DFT results

- CuGa3As2Se2 (P-4m2, no. 115), electrons: r2SCAN with spin–orbit coupling (remark: The undoped crystal's own electrons and holes change the coefficient by 10 μV/K or more up to 10¹⁸ per cm³ at 600 K and up to 10¹⁹ at 900 K, and the second set's often at heavier doping and lower temperature too. Those values hang on the gap, and on giving electrons and holes the same relaxation time. r2SCAN usually makes a gap too narrow. HSE06 gives these bands a gap of 0.91 eV) peak thermoelectric power factor per relaxation time at 300 K 3.1 ×10¹⁰ W/(m K² s), peak thermoelectric power factor per relaxation time at 600 K 12 ×10¹⁰ W/(m K² s), peak thermoelectric power factor per relaxation time at 900 K 26 ×10¹⁰ W/(m K² s)
- Sr2Mg2Pd2Sn3Ge (C2): r²SCAN heat of formation -0.61 eV atom⁻¹
- La5AuZn2 (I4/mcm, no. 140): r²SCAN cell volume per atom 29.6 Å³/atom
- ScCr4C4 (I4/m, no. 87), ε_[110] = +1%, uniaxial: r²SCAN computed energy gap 0.00 eV
- anhydrous calcium sulfate (Pmn21, no. 31): r²SCAN energy above the convex hull 31 meV atom⁻¹, cohesive energy (E_coh) 5.09 eV atom⁻¹, volumetric mass density 2.95 g cm⁻³; vs measured: CaSO4 (Cmcm): cohesive energy 2887.8 kJ/mol, or 4.9883 eV per atom (298 K, enthalpy of atomisation at 298.15 K), density 3 g/cm³ (298 K)
- rhombohedral dibismuth tritelluride (R-3m, no. 166): r2SCAN+rVV10 electron eff. mass (ab plane) 0.12 m_0, effective electron mass in the c direction 0.67 m_0; vs measured: electron mass 0.06 m_e (rhombohedral tetradymite, in the basal plane, quantum oscillations), electron mass 0.58 m_e (tetradymite, density-of-states)
- BaLa2IrO6(O2) (P2/m), at 300 K: r²SCAN frequency below which phonons contribute 50% of κ_L 59 cm⁻¹, frequency below which phonons contribute 90% of κ_L 263 cm⁻¹
- AgGaAl4S8 (P-42m, no. 111): r2SCAN shifted to the HSE06 gap refractive index for 589 nm light polarised normal to the c axis 2.26, c-axis refractive index at 589 nm 2.31
- (Ba0.1Sr0.9)2CuO3 (Immm, no. 71), random alloy: r²SCAN mean absolute spin magnetic moment within Cu atomic spheres 0.45 μB
- Ni2AgCu5 (C2/m, no. 12): HISS computed energy gap 0.00 eV
- Li4CdIn3 (P-4m2, no. 115), (112) face: r2SCAN+rVV10 surface energy σ 0.85 J/m2
- LiTlAl2Br8 (P-3): r2SCAN+rVV10 lithium electric field gradient (V_zz) 0.00 ×10²¹ V/m², thallium electric field gradient (V_zz) -0.74 ×10²¹ V/m², electric field gradient asymmetry η at the thallium nucleus 0.00, aluminum electric field gradient (V_zz) -0.11 ×10²¹ V/m², electric field gradient asymmetry η at the aluminum nucleus 0.00, magnitude of the Al quadrupole coupling constant 0.389 MHz
- crystalline Ir3Ni electrode on HfO2, with 4.5 interfacial O atoms per nm²: r2SCAN with HSE06 band edges (remark: a learned potential made the glass; doubtful) p-type barrier height 2.467 eV
- Pd9ZnBi2 (P4/mmm): r²SCAN CIELAB lightness L* 85, CIELAB a* -2, CIE b* 2, CIELAB chroma C* 3
- 54R-zinc(II) sulfide: r²SCAN electron eff. mass (ab plane) 0.21 m_0, effective electron mass in the c direction 0.25 m_0; vs measured: ZnS (wurtzite, P63mc): electron mass 0.28 m_e (in the basal plane), electron mass 0.28 m_e (along c)
- NiPd2 (Immm, no. 71): HSE computed energy gap 0.00 eV
- TiPt6Cu5 (Cmmm, no. 65): r²SCAN nearest-neighbour Pt–Cu distance 2.63 Å, nearest-neighbour Ti–Pt distance 2.63 Å
- TaTiW2Mo2 (I4/mmm, no. 139): DFT-LDA cell volume per atom 15.4 Å³/atom
- Al3SiS6 (P-6, no. 174): r²SCAN volumetric mass density 2.06 g cm⁻³, E_hull (compound itself excluded from the hull) 114 meV atom⁻¹, cohesive energy (E_coh) 4.31 eV atom⁻¹
- ordered Cd0.25Zn0.75O (Amm2, no. 38): r²SCAN heat of formation -1.48 eV atom⁻¹
- CaAlGa3O7 (P1, no. 1), ε_[010] = -1%, uniaxial: GGA-PBEsol computed direct band gap 2.970 eV
- Mg2CdZnS4 (P-4m2, no. 115): DSH computed direct band gap 4.241 eV
- ZrSnS4 (C2/m, no. 12): r2SCAN+rVV10 shifted to the HSE06 gap static index of refraction (electronic only) 2.83, high-frequency dielectric constant 8.00, refractive index n (λ = 589 nm) 3.41, Δn(λ → ∞) 0.415, Δn at 589 nm 0.962, photon energy at which the direct absorption coefficient reaches 1 μm⁻¹ 1.74 eV
- La9YIn2 (P4/mmm, no. 123): r²SCAN computed energy gap 0.00 eV
- AuSnSb2 (Cmmm, no. 65): r2SCAN+rVV10 C11 142 GPa, C12 31.0 GPa, C13 26.8 GPa, C22 105 GPa, C23 81.6 GPa, C33 119 GPa
- Pd2ZrAl (P63/mmc, no. 194): r²SCAN heat of formation -0.85 eV atom⁻¹
- Ir4PtAl5 (P4/mmm, no. 123), substitutional silicon on the aluminum site (SiAl) (next to 8 Ir), 1-in-20 replacement: r2SCAN+SOC N(E) within ~0.4 eV of E_F 0.210 states/eV per atom
- Mg3SeO6 (R-3, no. 148), T = 600 K: r²SCAN median free path of the heat carriers 20 nm, median group velocity of heat-carrying phonons 4.6 km/s, median heat-carrier lifetime 4.2 ps
- ordered Mg0.5Zn0.5Se (R3m, no. 160): GGA-PBEsol total (electronic + ionic) dielectric constant 8.8
- amorphous In64Sn18Zn13Si5 oxide: r2SCAN+rVV10 (remark: a learned potential made the glass; this method failed its lab check; its conductivities tend to be low) κ_AF(600 K) 0.867 W/m·K
- TaTe3 (Cmcm, no. 63): r2SCAN+rVV10 G 27 GPa, tensile modulus 67 GPa
- Sr4RhNbO8 (Cmmm, no. 65): r²SCAN cell volume per atom 14.1 Å³/atom